Simulation summary

| Crystal | Space group | System | Theory | Remark | Result | measured |
|---|---|---|---|---|---|---|
| Na3PS4 | #31 | - | GGA-PBEsol | without LO-TO splitting | highest zone-center phonon 555 cm-1 | Na3PS4 (P-421c): highest zone-centre phonon 570 cm⁻¹ (powder, 100 K, Raman) |
| H6Li2NiPd | #225 | - | HSE | - | theoretical band gap 0.00 eV | - |
| ordered MgTe0.8S0.2 | #119 | - | r2SCAN+rVV10 and r2SCAN | - | electron Frohlich coupling 0.682; electron polaron binding 27 meV; electron polaron mass 0.32 m_e; hole Frohlich coupling 1.31; hole polaron binding 52 meV | - |
| O4Sr2V | #33 | - | r2SCAN+U | - | electron density of states mass 7.5 m_e; effective density of conduction states at 300 K 5.2e+20 per cm³; distance to the next conduction band of its spin 0.00 eV; hole density of states mass 21 m_e; effective density of valence states at 300 K 2.5e+21 per cm³; distance to the next valence band of its spin 0.00 eV | - |
| CsLaTeBr2 | Cmcm | - | r2SCAN+rVV10 | - | quadrupole coupling size (Br) 42.4 MHz; highest NQR line (Br) 21.3 MHz | - |
| F3PS4Sn3 | #146 | - | r2SCAN + SOC | - | valence spin splitting 31 meV; conduction spin splitting 7 meV; conduction spin splitting coefficient α 0.10 eV Å | - |
| Ge3NiO24Sr4Te4 | #149 | - | r²SCAN | - | magnetic moment 0.00 μB/atom | - |
| Cu2O5Ru2 | #2 | - | r²SCAN | - | volume 10.9 Å³/atom | - |
| Ag3PSe4 | #31 | silver-site vacancy, site 4b at 0.2 0.28 0.38, in the growth that favours it most | r2SCAN with HSE06 band edges | - | formation energy with Fermi level at valence band top (charge 0) 0.62 eV; formation energy with Fermi level at valence band top (charge -1) 0.73 eV | - |
| BMgO3Rb | #198 | - | r²SCAN | - | elastic constant (C11) 93.0 GPa; elastic constant (C12) 46.6 GPa; elastic constant (C44) 30.4 GPa | - |
| LiF(100) grown on SrZn2P2(10-11) | - | - | r2SCAN+rVV10 with HSE06 band edges | - | valence offset (film less substrate) -6.12 eV; conduction offset (film less substrate) 4.28 eV | - |
| BaCuGaSr | #160 | - | r2SCAN+rVV10 | - | electrons per atom (filled shells, Ga 4p) 3.2; band centre from the Fermi level (filled shells, Ga 4p) -1.61 eV | - |
| TlAgFe2Cl8 | R-3 | - | r2SCAN+U+rVV10 | - | theoretical least direct gap 1.92 eV; theoretical band gap with spin-orbit coupling 1.88 eV | - |
| Pt4Rh7Ru | #164 | aluminum at the platinum position (site 1 of 2), 6.25% Al | rev-vdW-DF2 | - | density of states within about 0.4 eV of the Fermi level 1.336 states/eV per atom | - |
| BaRu(BO3)2 | R-3c | - | r²SCAN | - | electron mass (in the ab plane) 3.2 m_e | - |
| Cl6CrIn2Tl2 | #12 | - | r2SCAN+U+rVV10 | - | electron mass (at 2° from the normal to the ab plane) 4.2 m_e; electron mass (along b) 7.0 m_e; electron mass (at 2° from a) 16 m_e | - |
| NbZn6Zr | #38 | - | GGA-PBEsol | - | volume 15.3 Å³/atom | - |
| AsNS2F6 | C2/m | at 1 GPa | PET-OMat-S+D3(BJ) (machine-learned potential) | - | lowest optical phonon at the zone centre (negative if imaginary) 55.24 cm⁻¹ | - |
| NbGa3 | I4/mmm | - | HSE06 + SOC | - | undoped conductivity over relaxation time (300 K) 83 ×10¹⁸ per Ω m s; undoped conductivity over relaxation time (600 K) 86 ×10¹⁸ per Ω m s; undoped conductivity over relaxation time (900 K) 89 ×10¹⁸ per Ω m s | - |
| IrMgSb | #216 | - | r²SCAN | - | states at the Fermi level per eV per atom of its element (Ir 5d) 0.73; states at the Fermi level per eV per atom of its element (Sb 5s) 0.054; states at the Fermi level per eV per atom of its element (Sb 5p) 0.63 | - |
| B2CuF8Tl | #148 | - | HSE | - | theoretical least direct gap 3.77 eV; theoretical band gap with spin-orbit coupling 3.51 eV; theoretical least direct gap with spin-orbit coupling 3.51 eV | - |
| CuDy3GeSe7 | #173 | selenium-site vacancy, site 6c at 0.09 0.57 0.75 | DD-RSH-CAM | further charges may be stable; 4f levels left out | transition level above valence band (+2/0) 0.87 eV; transition level below conduction band (+2/0) 1.41 eV | - |
| (0 0 1) Cu2Se2SiTe2Zn surface | #5 | terminated by a half layer of Zn over Te, from the bulk band edges | r²SCAN | - | surface ionization energy 4.94 eV | - |
| AgAlS2 | #156 | sulfur-site vacancy, site 1c at 2/3 1/3 0.26 | r2SCAN with HSE06 band edges | further charges may be stable; The perfect crystal gains by a distortion that a defect or a carrier set off in another calculation, so it is probably unstable at 0 K, and these numbers are for the undistorted form | transition level above valence band (+2/0) 1.73 eV; transition level below conduction band (+2/0) 1.11 eV | - |
| Rb3Na2HgF9 | P-3m1 | - | r²SCAN | - | states at Fermi level with spin-orbit coupling 0.56 per eV per atom | - |
| Br6CsLiZr | #163 | - | r2SCAN+rVV10 | - | energy above hull 65 meV/atom; cohesive energy 3.65 eV/atom; density 3.55 g/cm³ | - |
| CaN2Nb | #166 | - | r²SCAN | - | root-mean-square Fermi velocity 5.37 10⁵ m/s; plasma frequency along a 5.53 eV; plasma frequency along b 5.53 eV; plasma frequency along c 3.66 eV | - |
| C2Ge6PbSi7 | #44 | +1.6% uniaxial strain along [001] | r²SCAN | without LO-TO splitting | highest zone-center phonon 626 cm-1 | - |
| Yb2CoOsO6 | P-1 | - | r2SCAN+U | - | states at the Fermi level per eV per atom of its element (Yb 5d) 0.039; states at the Fermi level per eV per atom of its element (Yb 4f) 4.40; states at the Fermi level per eV per atom of its element (Co 3d) 0.018; states at the Fermi level per eV per atom of its element (Os 5d) 0.33; states at the Fermi level per eV per atom of its element (O 2p) 0.050 | - |
| AsN | Cm | - | r2SCAN+rVV10 | - | gap slope with pressure -53.6 meV/GPa; theoretical gap slope with log volume 0.47 eV; theoretical least direct gap slope with log volume 0.14 eV; hydrostatic bulk modulus 8.8 GPa | - |
| ZnN4H8Te | P21 | - | r2SCAN+rVV10 | - | theoretical band gap 3.46 eV | - |
| CdCu2SSnTe3 | #8 | - | GGA-PBEsol | - | bulk modulus 56 GPa | - |